First-principles data

PBEsol predicts that Cd3In (Pm-3m) has a lowest optical phonon at the zone centre (negative if imaginary) of 61.45 cm⁻¹. PBEsol predicts that half-Heusler CoTiAs has a lowest optical phonon at the zone centre (negative if imaginary) of 258.1 cm⁻¹, a mean electronic relative permittivity of 18.97, a mean lattice thermal conductivity at 300 K of 32.98 W/(m K), a mean lattice thermal conductivity at 300 K with a single isotope of each element of 33.83 W/(m K), a long-wavelength refractive index (mean over directions) of 4.356 and a birefringence (extraordinary less ordinary index) of 0.000. PBEsol gives YNiSb (F-43m) (at 3 GPa) a lowest optical phonon at the zone centre (negative if imaginary) of 183.0 cm⁻¹, a mean electronic relative permittivity of 17.98, a mean lattice thermal conductivity at 300 K of 11.26 W/(m K), a mean lattice thermal conductivity at 300 K with a single isotope of each element of 11.59 W/(m K), a long-wavelength refractive index (mean over directions) of 4.240 and a birefringence (extraordinary less ordinary index) of 0.000. Measurements on YNiSb (F-43m) at ambient pressure find a thermal conductivity of 2.3 W/(m K) (300 K, lattice part). PET-OMAD-S+D3(BJ) (machine-learned potential) predicts that BiSb3Se4Te2 (Pm, No. 6) has a lowest optical phonon at the zone centre (negative if imaginary) of 38.82 cm⁻¹. PBEsol predicts that disilicon dinitride oxide (Cmc21, No. 36) has a lowest optical phonon at the zone centre (negative if imaginary) of 175.5 cm⁻¹, a mean lattice thermal conductivity at 300 K of 77.15 W/(m K) and a mean lattice thermal conductivity at 300 K with a single isotope of each element of 78.33 W/(m K). PBEsol gives cadmium metaarsenate (P-31m, No. 162) (at 6 GPa) a lowest optical phonon at the zone centre (negative if imaginary) of 131.9 cm⁻¹, a mean lattice thermal conductivity at 300 K of 13.21 W/(m K), a lattice thermal conductivity across the c axis at 300 K of 15.45 W/(m K), a lattice thermal conductivity along the c axis at 300 K of 8.726 W/(m K) and a mean lattice thermal conductivity at 300 K with a single isotope of each element of 13.41 W/(m K). LDA gives RbN2 (I4/mmm, No. 139) (+0.75% biaxial strain in the (100) plane) a lowest optical phonon at the zone centre (negative if imaginary) of 194.8 cm⁻¹. PBEsol predicts that layered perovskite MgK2F4 has a lowest optical phonon at the zone centre (negative if imaginary) of 110.7 cm⁻¹, a mean lattice thermal conductivity at 300 K of 3.129 W/(m K), a lattice thermal conductivity across the c axis at 300 K of 3.720 W/(m K), a lattice thermal conductivity along the c axis at 300 K of 1.948 W/(m K) and a mean lattice thermal conductivity at 300 K with a single isotope of each element of 3.150 W/(m K). PBEsol gives MgCdSe2 (P-4m2) a lowest optical phonon at the zone centre (negative if imaginary) of 54.92 cm⁻¹, a mean lattice thermal conductivity at 300 K of 6.456 W/(m K), a lattice thermal conductivity across the c axis at 300 K of 6.749 W/(m K), a lattice thermal conductivity along the c axis at 300 K of 5.870 W/(m K) and a mean lattice thermal conductivity at 300 K with a single isotope of each element of 6.633 W/(m K). r²SCAN predicts that CsCl-type YMg (+1.6% uniaxial strain along [110]) has a lowest optical phonon at the zone centre (negative if imaginary) of 222.5 cm⁻¹, an electron-phonon coupling constant λ of 0.401 and an electrons' mean free path at 300 K of 4.035 nm. PBE predicts that MgGeP2 (Pna21) has a lowest optical phonon at the zone centre (negative if imaginary) of 76.60 cm⁻¹, a mean electronic relative permittivity of 9.399 and a long-wavelength refractive index (mean over directions) of 3.066. GFN1-xTB (tight binding) predicts that Ti3NbN4 (P4/mmm, No. 123) has a lowest optical phonon at the zone centre (negative if imaginary) of 117.8 cm⁻¹. CHGNet 0.3.0 (machine-learned potential) gives a nanosheet of tantalum disulfide (-1.6% biaxial strain in its plane) a lowest optical phonon at the zone centre (negative if imaginary) of 149.6 cm⁻¹. PET-OMat-S+D3(BJ) (machine-learned potential) predicts that Cu2InAlO4 (R-3m) has a lowest optical phonon at the zone centre (negative if imaginary) of 43.75 cm⁻¹. PBEsol gives zinc-blende AlAs (F-43m) (-1.2% uniaxial strain along [110]) a lowest optical phonon at the zone centre (negative if imaginary) of 355.0 cm⁻¹, a mean lattice thermal conductivity at 300 K of 71.81 W/(m K) and a mean lattice thermal conductivity at 300 K with a single isotope of each element of 71.81 W/(m K). Experimentally, unstrained AlAs (sphalerite, F-43m) has a thermal conductivity of 84 W/(m K) (300 K). PBEsol predicts that zirconium nitride fluoride (F-43m, No. 216) (+1% uniaxial strain along [001], other dimensions held) has a lowest optical phonon at the zone centre (negative if imaginary) of 247.9 cm⁻¹ and a mean electronic relative permittivity of 6.851. PBEsol predicts that rhombohedral sodium azide (started as R-3m) has a lowest optical phonon at the zone centre (negative if imaginary) of 123.9 cm⁻¹, a mean electronic relative permittivity of 2.350, a long-wavelength refractive index (mean over directions) of 1.533 and a birefringence (extraordinary less ordinary index) of 0.430. Experiment gives it an electronic permittivity of 2.2, a refractive index of 1.38 (in the basal plane) and a size of the birefringence of 0.36 (at 589 nm). r²SCAN+D3(BJ)-ATM predicts that wurtzite ZnS (P63mc) has a lowest optical phonon at the zone centre (negative if imaginary) of 71.04 cm⁻¹, a mean electronic relative permittivity of 5.384, a long-wavelength refractive index (mean over directions) of 2.320 and a birefringence (extraordinary less ordinary index) of 0.024. In experiments on ZnS (F-43m), the refractive index is 2.37 (at 589 nm). In experiments on ZnS (wurtzite, P63mc), the size of the birefringence is 0.02. In experiments on ZnS (zincblende, F-43m), the electronic permittivity is 5. PBEsol predicts that hexagonal GaInO3 (P63/mmc, No. 194) (-1.6% uniaxial strain along [0001]) has a lowest optical phonon at the zone centre (negative if imaginary) of 83.46 cm⁻¹, a mean lattice thermal conductivity at 300 K of 20.15 W/(m K), a lattice thermal conductivity across the c axis at 300 K of 20.30 W/(m K), a lattice thermal conductivity along the c axis at 300 K of 19.85 W/(m K) and a mean lattice thermal conductivity at 300 K with a single isotope of each element of 20.22 W/(m K). PET-OMat-S (machine-learned potential) gives CdK2Cl4 (I4/mmm, No. 139) a lowest optical phonon at the zone centre (negative if imaginary) of -26.78 cm⁻¹. LDA predicts that trigonal strontium digermanide has a lowest optical phonon at the zone centre (negative if imaginary) of 124.5 cm⁻¹. LDA gives Ga2Y (P6/mmm, No. 191) a lowest optical phonon at the zone centre (negative if imaginary) of 21.41 cm⁻¹. PBEsol gives RbO3Cl (R3m) a lowest optical phonon at the zone centre (negative if imaginary) of 74.17 cm⁻¹. Stillinger-Weber (force field) predicts that CdZnSeTe (P3m1) (-0.5% biaxial strain in the (0001) plane) has a lowest optical phonon at the zone centre (negative if imaginary) of 69.08 cm⁻¹. SevenNet-0 (machine-learned potential) predicts that CoCuAl3 (P3m1) has a lowest optical phonon at the zone centre (negative if imaginary) of 121.0 cm⁻¹. PBEsol gives hafnium diphosphide (P6/mmm, No. 191) a lowest optical phonon at the zone centre (negative if imaginary) of 108.2 cm⁻¹. PET-OMAD-S (machine-learned potential) predicts that V2HfSi3 (Cmmm, No. 65) has a lowest optical phonon at the zone centre (negative if imaginary) of 31.06 cm⁻¹. PET-OMat-S (machine-learned potential) predicts that ZrWC2 (P-6m2) has a lowest optical phonon at the zone centre (negative if imaginary) of 138.9 cm⁻¹. SevenNet-0 (machine-learned potential) gives AgSnN (P63mc) a lowest optical phonon at the zone centre (negative if imaginary) of -41.77 cm⁻¹. PBEsol predicts that GaAlAs2 (P-4m2) (on the lattice of GaAlP2) has a lowest optical phonon at the zone centre (negative if imaginary) of 53.61 cm⁻¹. PBEsol gives cassiterite (tin dioxide) a lowest optical phonon at the zone centre (negative if imaginary) of 103.5 cm⁻¹. PBEsol predicts that AlB2-type niobium diboride (+1% uniaxial strain along [0001], other dimensions held) has a lowest optical phonon at the zone centre (negative if imaginary) of 426.2 cm⁻¹, a resistivity from phonons at 300 K (in the basal plane) of 9.021 μΩ cm, a resistivity from phonons at 300 K (along c) of 9.129 μΩ cm, an electron-phonon coupling constant λ of 0.709 and an electrons' mean free path at 300 K of 7.140 nm. Measurements on unstrained NbB2 (C32, hexagonal, P6/mmm) find a resistivity of 12 μΩ cm. Measurements on unstrained NbB2 (P6/mmm) find an electron–phonon coupling constant of 0.36 (polycrystal, by McMillan's formula, McMillan formula from calorimetric Tc and Debye temperature). Measurements on unstrained NbB2 (hexagonal, P6/mmm) find a resistivity of 32 μΩ cm.